Calculated properties

compound; space group; case; functional; result; experimental value
SrGeS2; P21/m; temperature: 300; PBEsol; "lattice thermal conductivity in its best direction at 300 K by the Boltzmann equation in PBEsol 6.44 W/(m K); lattice thermal conductivity in PBEsol at 300 K in the worst direction 2.22 W/(m K); ratio of the lattice thermal conductivity in PBEsol at 300 K in the best direction to that in the worst 2.9; mean lattice thermal conductivity with one isotope of each element at 300 K by the Boltzmann equation in PBEsol 4.29 W/(m K); mean width of the phonons, as a share of their frequency, at 300 K by the Boltzmann equation in PBEsol 2.2 %; free path beyond which half of the heat is carried at 300 K by the Boltzmann equation in PBEsol 29.3 nm"; -
monoclinic CoS2O7; C2; transition: Néel; r2SCAN linear response, mean field; mean-field Néel temperature by linear response 20 K; -
GaAs, doped with 10^19.6 cm⁻³ Mg, grown at 475 °C with anion share 0.5 and 10^−1 bar of hydrogen, annealed at 475 °C; -; -; r2SCAN; "log10 of the holes per cm³ 19.60; acceptor level 0.0208 eV; log10 of the compensating charge per cm³ 16.43; supersaturation 0.379 eV"; -
tetragonal intermetallic NaDyPb2; P4/mmm; -; r2SCAN; volume 27 Å³ per atom; -
cubic intermetallic ZrNb3Ru4; Im-3m; -; PBE; "density 9.85 g/cm³; energy above competing phases 31 meV/atom; cohesive energy 7.05 eV/atom; states at Fermi level 1.47 per eV per atom"; -
cubic Rb3AgBr4 (rubidium silver bromide); Pm-3m; -; PBEsol; "mean electronic relative permittivity 3.392; long-wavelength refractive index (mean over directions) 1.842; birefringence (extraordinary less ordinary index) 0.000"; -
As4O9F2; I4/m; -; r2SCAN+D4; "density 3.99 g/cm³; energy above competing phases 26 meV/atom"; -
trigonal Zr4Al2C5 (zirconium aluminum carbide); P-3m1; -; r2SCAN; "density 5.75 g/cm³; energy above competing phases 64 meV/atom; cohesive energy 6.93 eV/atom; states at Fermi level 0.29 per eV per atom"; -
triclinic Bi2OCl2F2; P-1; gap: HSE06, wavelength: 589, thickness: 500; an independent-particle absorption spectrum (r2SCAN+rVV10, shifted to HSE06's gap); Abbe number 25.3; -
rock salt BaO; -; -; r2SCAN; "density 5.97 g/cm³; cohesive energy 5.20 eV/atom"; density = 6.001 g/cm³ (rock salt, 296 K, X-ray density), cohesive energy = 5.15 eV per atom (from formation heats)
orthorhombic Al4CrO10H5; Pnma; -; r2SCAN+rVV10; formation energy -2.4 eV per atom; -
tetragonal ZrO5S; I-4m2; -; an optimally tuned hybrid with spin-orbit coupling; calculated band gap 6.2 eV; -
Mn2CrI6; Pnnm; -; r2SCAN+U+rVV10; "density 5.05 g/cm³; energy above competing phases 60 meV/atom"; -
CsCl-type CaPd; Pm-3m; -; PET-OMat-S (machine-learned potential); bulk modulus 53 GPa; -
orthorhombic Mg2GeO4; Imma; temperature: 300, bands: hse06, carriers: electrons, doping: 19; perturbation theory (r2SCAN); electronic permittivity, as AMSET was given it 3.2; -
cubic intermetallic NaAuZn2; Fm-3m; -; r2SCAN; "density 8.88 g/cm³; cohesive energy 2.01 eV/atom; states at Fermi level 0.28 per eV per atom"; -
trigonal CaH2O2; P-3m1; -; HSE06@PBE; calculated smallest direct gap 6.122 eV; -
Ta5AlC4; R-3m; -; r2SCAN; "width of the hyperbolic range of photon energy 0.00 eV; chroma C* 7; lightness L* 78; redness a* 4; yellowness b* 6; least plasma energy over polarisations 3.23 eV"; -
hexagonal intermetallic RhPb; P63/mmc; -; anisotropic Eliashberg theory in PBEsol; superconducting temperature by anisotropic Eliashberg theory 0.0 K; -
B2 YMg; Pm-3m; under uniaxial strain of +2.4% in the [110] direction; MEAM (force field); volume 27 Å³ per atom; unstrained YMg (Pm-3m): volume = 27.65 Å³/atom (diffraction)
α-GaF3; -; -; r2SCAN; "density 4.57 g/cm³; energy above competing phases -1028 meV/atom; cohesive energy 4.27 eV/atom"; density = 4.47 g/cm³ (trigonal, heated in F2 at 630 C), cohesive energy = 4.35 eV per atom (heats of formation)
C14 Os2Zr; -; -; PBEsol; calculated band gap 0.0 eV; band gap = 0 eV (a metal, no gap)
monoclinic CsGe2F7; P2; -; r2SCAN+rVV10; formation energy -2.6 eV per atom; -
monoclinic PdGa2I8 (palladium gallium iodide); C2/m; -; HSE06; calculated least direct gap 2.05 eV; -